{"formula": "calcium titanate-type Al2MgO4", "case": "mobile holes (h⁺)", "xc": "r²SCAN with spin–orbit coupling", "highest power factor over relaxation time (300 K) [×10¹⁰ W/(m K² s)]": 18, "highest power factor over relaxation time (600 K) [×10¹⁰ W/(m K² s)]": 39, "highest power factor over relaxation time (900 K) [×10¹⁰ W/(m K² s)]": 52}
{"formula": "Al14GaMg", "sg": "#38", "xc": "r2SCAN", "remark": "metallic, and in good metals electrons carry most of the heat", "bulk over shear modulus": 2.99, "longitudinal sound speed [km/s]": 6.31, "transverse sound speed [km/s]": 3.03, "mean sound speed [km/s]": 3.41, "Debye temperature [K]": 400, "minimum lattice thermal conductivity [W/(m K)]": 1.1}
{"formula": "VMnIr2", "sg": "Pmm2", "xc": "r2SCAN", "energy of formation [eV per atom]": -0.47}
{"formula": "Rh2LaAs2", "sg": "#139", "xc": "r2SCAN", "electrons per atom (filled shells, As 4s)": 1.5, "band centre from the Fermi level (filled shells, As 4s) [eV]": -12.00, "electrons per atom (filled shells, As 4p)": 3.4, "band centre from the Fermi level (filled shells, As 4p) [eV]": -4.40}
{"formula": "C12H12EuNaO12", "sg": "#20", "xc": "r²SCAN+rVV10 shifted to the HSE06 gap", "calculated onset above band gap [eV]": 0.25, "onset of direct absorption at 10 per μm [eV]": 5.71, "direct absorption at 589 nm [per μm]": 0.00, "efficiency of an ideal solar cell 0.5 μm thick by direct absorption [%]": 9.4}
{"formula": "Mo2BiLiO8", "sg": "#82", "xc": "r²SCAN shifted to the HSE06 gap", "refractive index at long wavelengths": 2.28, "electronic permittivity": 5.22, "refractive index at 589 nm": 2.38, "birefringence at long wavelengths": 0.097, "birefringence at 589 nm": 0.119, "Abbe number": 18}
{"formula": "Ga3Ag4Ba2Ge", "sg": "#115", "xc": "r2SCAN", "remark": "metallic, and in good metals electrons carry most of the heat", "bulk over shear modulus": 3.82, "longitudinal sound speed [km/s]": 3.29, "transverse sound speed [km/s]": 1.45, "mean sound speed [km/s]": 1.63, "Debye temperature [K]": 170, "minimum lattice thermal conductivity [W/(m K)]": 0.42}
{"formula": "BaPbS2O8", "sg": "#26", "xc": "r²SCAN shifted to the HSE06 gap", "refractive index at 589 nm (along a)": 1.79, "refractive index at 589 nm (along b)": 1.80, "refractive index at 589 nm (along c)": 1.81}
{"formula": "wurtzite MgTe", "experimental value": "a = 4.54, c = 7.395 Å (diffraction)", "xc": "vdW-DF3-opt2", "lattice constant a [Å]": 4.582, "lattice constant c [Å]": 7.440}
{"formula": "RhAgNiAl5", "sg": "P3m1", "xc": "HSE06", "density of states within about 0.2 eV of the Fermi level [states/eV per atom]": 0.178}
{"formula": "TiMo2Al2", "sg": "P4/mbm", "xc": "r2SCAN", "lattice constant a [Å]": 6.753, "lattice constant c [Å]": 3.391, "density [g/cm³]": 6.309, "mean distance to the nearest neighbour [Å]": 2.527, "shortest distance from Al to its first shell of neighbours [Å]": 2.443, "longest distance from Al to its first shell of neighbours [Å]": 2.665}
{"formula": "W4ZnCu3O16", "sg": "#1", "xc": "r²SCAN+U", "energy of formation [eV per atom]": -1.83}
{"formula": "TlZrF5", "sg": "P21/c", "case": "electrons", "xc": "HSE06 with spin–orbit coupling", "highest power factor over relaxation time (300 K) [×10¹⁰ W/(m K² s)]": 10, "highest power factor over relaxation time (600 K) [×10¹⁰ W/(m K² s)]": 27, "highest power factor over relaxation time (900 K) [×10¹⁰ W/(m K² s)]": 39}
{"formula": "GaSr3N3", "sg": "#176", "case": "point defect Va_N", "xc": "r²SCAN with HSE06 band edges", "remark": "further charges may be stable", "emission width at 300 K (electron capture at charge +2) [eV]": 0.37}
{"formula": "Na2TiP2O8", "sg": "#147", "xc": "r2SCAN", "field gradient Vzz (Na) [×10²¹ V/m²]": -1.72, "field gradient's asymmetry (Na)": 0.00, "quadrupole coupling size (Na) [MHz]": 4.34, "highest NQR line (Na) [MHz]": 2.17, "field gradient Vzz (Ti) [×10²¹ V/m²]": -0.39, "field gradient's asymmetry (Ti)": 0.00}
{"formula": "alpha-P4S3", "sg": "Pnma", "xc": "PBEsol", "calculated band gap [eV]": 2.29}